Experimentally, PtBi (P63/mmc) has a volume of 22.13 Å³/atom (diffraction). At the PBEsol level, NiAs-type PtBi (P63/mmc, #194) shows a volume of 22.6 A^3/atom.